Computed values

F2 K5 Rb1 Te2 [I4/mmm] / DFT-PBEsol / longitudinal speed of sound in a polycrystal: 3.566 km/s / transverse speed of sound in a polycrystal: 2.114 km/s / elastic Debye temperature: 226.5 K
1L-Bi2Te3 in contact with Cu(100) / r2SCAN+rVV10 / unrelaxed work of separation: 1.15 J/m² / spacing: 2.30 Å / work function of the contact: 4.64 eV / change of vacuum level on adding the sheet: -0.304 eV
AlP(001)/YIr2 interface / DFT (r2SCAN) / interface energy: 0.60 J/m²
Ba6 N2 Te3 [R-3c] / r2SCAN+rVV10 / volume: 33.8 Å³ per atom
Ge1 Nb1 Zr2 [P4/mmm] / DFT (r2SCAN) / quadrupole coupling size (Nb): 48.4 MHz / highest NQR line (Nb): 8.06 MHz / field gradient Vzz (Ge): 0.49 ×10²¹ V/m² / field gradient's asymmetry (Ge): 0.00 / quadrupole coupling size (Ge): 2.31 MHz / highest NQR line (Ge): 0.385 MHz
In2 Sr1 Zn1 [Cmcm] / DFT (r2SCAN) / wavelength (dip in reflectance): 410 nm / reflectance (dip in reflectance): 53 %
Ba2 In1 Mg3 [R-3m] / DFT (r2SCAN) (remark: metallic, and in good metals electrons carry most of the heat) / bulk over shear modulus: 1.62 / longitudinal sound speed: 3.51 km/s / transverse sound speed: 2.04 km/s / mean sound speed: 2.26 km/s / Debye temperature: 211 K / minimum lattice thermal conductivity: 0.41 W/(m K)
thiogallate-type cadmium thioaluminate / DFT (r2SCAN) / electron density of states mass: 0.29 m_e / effective density of conduction states at 300 K: 4e+18 per cm³ / distance to the next conduction band: 0.54 eV / hole mass: 2.9 m_e / hole density of states mass: 8.6 m_e / effective density of valence states at 300 K: 6.3e+20 per cm³
cubic diamond (carbon), defect pair of silicon at a substitutional site and nitrogen at a substitutional site / hybrid DFT (HSE06) (remark: shallow levels aren't counted) / highest stable charge: 1 e / lowest stable charge: -1 e
C6H5AsN2S2 [P-1] / r2SCAN+rVV10 / field gradient Vzz (As): -30.7 ×10²¹ V/m² / field gradient's asymmetry (As): 0.71 / quadrupole coupling size (As): 231 MHz / highest NQR line (As): 124 MHz
C6Cl4O2 [P21/c], at 1.5 GPa / HSE06+D3(BJ) (remark: doubtful) / mean electron mass: 2.91 electron masses
K1 N4 O2 Zr5 [R-3m] / DFT (r2SCAN) / density: 6.32 g/cm³ / energy above competing phases: 41 meV/atom / cohesive energy: 6.71 eV/atom / states at Fermi level: 0.29 per eV per atom
Zr2TaNbNi4Ge8 [I4mm] / DFT-PBEsol / bulk modulus: 152 GPa
Ca2Ag3 [Cmce] / DFT (r2SCAN) / energy of formation: -0.26 eV per atom
Al3 Rh1 Ta2 [P63/mmc] / DFT (r2SCAN) / permittivity at 633 nm (ε1): 1.6 / permittivity at 633 nm (ε2): 18
As2 Gd1 Nd1 O2 Zn2 [P4mm] / DFT (r2SCAN) / hole mass (in the ab plane): 0.30 m_e / hole mass (along c): 2.0 m_e
PrBi2O4I [P4/mmm], holes / hybrid DFT (HSE06) / Seebeck coefficient at 300 K (doping 1e+18 per cm³): 608 μV/K / Seebeck coefficient at 300 K (doping 1e+19 per cm³): 409 μV/K / Seebeck coefficient at 300 K (doping 1e+20 per cm³): 213 μV/K / Seebeck coefficient at 300 K (doping 1e+21 per cm³): 50 μV/K
Br1 Lu1 Po1 [Pmmn] / r2SCAN+rVV10 shifted to the HSE06 gap / refractive index at 589 nm (along a): 2.92 / refractive index at 589 nm (along b): 3.19 / refractive index at 589 nm (along c): 2.51
GaPuO4(OH)2 [P-1] / hybrid DFT (HSE06) / computed band gap: 2.85 eV
Cl2 Cu1 O12 Te4 Zn4 [P-1] / r2SCAN+U / magnetisation: 0.031 T
Al1 Cu4 La2 Si3 [P-4m2] / DFT (r2SCAN) / field gradient Vzz (La): 6.80 ×10²¹ V/m² / field gradient's asymmetry (La): 0.69 / quadrupole coupling size (La): 33.9 MHz / highest NQR line (La): 6.89 MHz / field gradient Vzz (Al): -2.95 ×10²¹ V/m² / field gradient's asymmetry (Al): 0.00
Ga2Te5 (digallium pentatelluride) [I4/m] / hybrid DFT (HSE06) / computed least direct gap: 1.70 eV / computed band gap with spin-orbit coupling: 1.56 eV [experiment: Ga2Te5 (I4/m): smallest direct gap 1.36 eV (film, optical absorption corrected for scattering)]
Ga2 Mg3 Rh1 [Immm] / DFT (r2SCAN) / absorption of a small sphere in water (400 to 700 nm): 19 μm²/μm³ / absorption of a small sphere in water (700 to 1350 nm): 5.1 μm²/μm³
MnPt9Cu2 [P4/mmm] / DFT (r2SCAN) / states at Fermi level with spin-orbit coupling: 0.84 per eV per atom / cohesive energy with spin-orbit coupling: 5.02 eV/atom
In4Se3 [Pnnm], I on Se's site, site 4g at 0.36 0.77 0, in the growth that favours it most / r2SCAN+rVV10 with HSE06 band edges / formation energy with Fermi level at valence band top (charge +1): -0.07 eV / formation energy with Fermi level at valence band top (charge 0): 0.52 eV
Ti2VO5 [C2/c], (10-1) surface / DFT (r2SCAN) / surface ionization energy: 4.53 eV
Ba7 O8 Sr1 [P-6m2] / rigid-ion Morse (force field) / bulk modulus: 57 GPa
Ag1 As1 Cs2 [Cmcm] / DFT (r2SCAN) / lowest optical phonon at the zone centre (negative if imaginary): 36.96 cm⁻¹ / mean electronic relative permittivity: 6.168 / long-wavelength refractive index (mean over directions): 2.484
Au1 Sn3 Sr1 [I4mm] / DFT (r2SCAN) / states at Fermi level with spin-orbit coupling: 0.26 per eV per atom
Ag2 Ge1 Hg1 S4 [Pc], vacancy on the germanium sublattice / r2SCAN with HSE06 band edges (remark: further charges may be stable) / transition level above valence band (+2/0): 0.86 eV / transition level below conduction band (+2/0): 0.67 eV / transition level above valence band (0/-2): 1.04 eV / transition level below conduction band (0/-2): 0.49 eV
O7 Sn2 Ta2 [C2/c] / r2SCAN+rVV10 / bulk modulus: 104 GPa
SmMgPt [P-62m] / DFT (r2SCAN) (remark: metallic, and in good metals electrons carry most of the heat) / bulk over shear modulus: 3.77 / longitudinal sound speed: 3.55 km/s / transverse sound speed: 1.57 km/s / mean sound speed: 1.77 km/s / Debye temperature: 188 K / minimum lattice thermal conductivity: 0.47 W/(m K)